DFT results

[HSE06 hybrid DFT] FOY in Pnma, No. 62: calculated smallest direct gap = 6.66 eV, calculated fundamental gap including spin–orbit effects = 6.66 eV [measured: FOY (R-3m): band gap 7.2 eV (powder)]
[GGA-PBEsol] CoGaLuO4 in Cm, No. 8, under an applied pressure of 3 GPa: maximum site-projected spin moment = 2.295 Bohr magnetons
[r2SCAN meta-GGA] MnPd2O6 in Pnnm: Curie–Weiss temperature = -9.6 K
[r2SCAN meta-GGA] AsIn2Ni8 in P4/mmm, No. 123: ⟨ε2^inter⟩ (800–2500 nm) = 61
[PET-OMat-S (machine-learned potential)] FeNi5 in P-6m2, No. 187: minimum optical phonon frequency ω_min at the Γ point (imaginary modes negative) = 69.26 cm^-1
[r2SCAN meta-GGA] ScMg2CBi in P4/mmm: Fermi-level DOS projected onto Sc 3d orbitals (per eV per Sc atom) = 0.17, Fermi-level DOS projected onto C 2p orbitals (per eV per C atom) = 0.13, Fermi-level DOS projected onto Bi 6s orbitals (per eV per Bi atom) = 0.003, Fermi-level DOS projected onto Bi 6p orbitals (per eV per Bi atom) = 0.11
[GGA-PBEsol] BaGaGe in P6_3/mmc, No. 194, strontium atom occupying a barium lattice site (site 2 of 2), site fraction 1/12: DOS within ~0.4 eV of EF = 0.455 states/eV per atom
[r2SCAN meta-GGA] Ag4BrCl5Cs2 in Amm2, No. 38: average distance from Cl to its 2 nearest neighbors = 2.576 angstrom
[r2SCAN+U] PbCd2NpO6 in R3: shortest Np–O bond length = 2.08 angstrom, shortest Cd–O bond length = 2.23 angstrom, shortest Pb–O bond length = 2.39 angstrom
[r2SCAN+rVV10 shifted to the HSE06 gap] C8H14B2F8N2 in P21/c: n∞ = 1.54, electronic contribution to the dielectric constant = 2.36, index of refraction at 589 nm = 1.56, long-wavelength birefringence = 0.103, birefringence at 589 nm = 0.119, V-number = 28
[GGA-PBEsol] chalcopyrite P2SiZn in I-42d, No. 122: calculated energy band gap = 1.2 eV [measured: band gap 2.13 eV (chalcopyrite, 300 K, pseudodirect, undoped)]
[r2SCAN meta-GGA] AlPtW2 in Pmmm, No. 47: ΔEf = -0.2 eV atom⁻¹
[r2SCAN meta-GGA] AuIn3Mg3Rh2 in P-62m, No. 189: width of the photon-energy range with hyperbolic dispersion = 0.00 eV, ⟨ε2^inter⟩ (800–2500 nm) = 35
[r2SCAN meta-GGA] Ge4HfLa2Pt3 in P-4m2, No. 115: EFG tensor eigenvalue Vzz for La = 4.72 ×10²¹ V/m², asymmetry parameter η of the La EFG tensor = 0.66, modulus of the lanthanum nuclear quadrupole coupling e²Qq/h = 23.5 MHz, highest zero-field quadrupole resonance frequency of the La nuclei = 4.80 MHz, asymmetry parameter η of the Hf EFG tensor = 0.00
[ωB97X] GePdTe3 in C2/m, No. 12 (remark: doubtful): absorption edge at α = 10 μm⁻¹ = 5.963 eV, optical reflectivity at a wavelength of 589 nm = 18.95 %, index of refraction at 589 nm = 2.542, extinction coefficient at 589 nm = 0.000, index of refraction at 193 nm = 4.071, extinction coefficient at 193 nm = 0.682
[r2SCAN meta-GGA] NdZnTl in P63/mmc: ΔEf = -0.4 eV atom⁻¹
[HSE06 hybrid DFT] ZrSnTe4 in Imma, (110) surface, 5.6 Å film: calculated energy band gap = 0.0 eV
[HSE06 + spin-orbit coupling] HfPd4Sb4Zr2 in I-42m, No. 121, conduction electrons: largest ratio of power factor to scattering time at 300 K = 12 ×10¹⁰ W/(m K² s), largest ratio of power factor to scattering time at 600 K = 37 ×10¹⁰ W/(m K² s), largest ratio of power factor to scattering time at 900 K = 64 ×10¹⁰ W/(m K² s)
[HSE06 hybrid DFT] SrCuAsF in P4/nmm, (100) surface, 10.2 Å film: DOS within ~0.2 eV of EF = 0.152 states/eV per atom
[r2SCAN+rVV10] C17H15BrF3NO3 in P2_1, No. 4: per-atom electron population of the occupied C(2p) states = 2.8, mean energy of the filled carbon 2p states measured from the valence band edge = -4.62 eV, per-atom electron population of the occupied H(1s) states = 0.7, mean energy of the filled hydrogen 1s states measured from the valence band edge = -5.45 eV, per-atom electron population of the occupied O(2p) states = 4.5, mean energy of the filled oxygen 2p states measured from the valence band edge = -3.75 eV
[r2SCAN meta-GGA] Al2RhRu in P4/mmm, No. 123: mean Bader charge on ruthenium atoms = -2.25 e, mean Bader charge on rhodium atoms = -1.92 e, mean Bader charge on aluminum atoms = 2.08 e
[r2SCAN meta-GGA] CoCuInZr in F-43m, No. 216: modulus of rigidity = 68.2 GPa, modulus of elasticity = 174 GPa, Poisson's ratio = 0.28, crystal density = 8.47 g/cc, hydrostatic bulk modulus = 130 GPa, universal anisotropy index A^U = 0.50
[r2SCAN meta-GGA] AsPd5Sc in P4/mmm, No. 123: ωp = 3.1 eV, Fermi velocity vF (rms) = 0.51 ×10⁶ m/s, ω_log = 14 meV, α²F(ω)/ω-weighted RMS phonon energy = 17 meV, electron-phonon coupling constant λ times mean square phonon energy = 50 meV², energy below which phonons contribute 50% of the EPC constant λ = 15 meV
[r2SCAN meta-GGA] GaIrZr2 in P2_1/m, No. 11: incompressibility = 142 GPa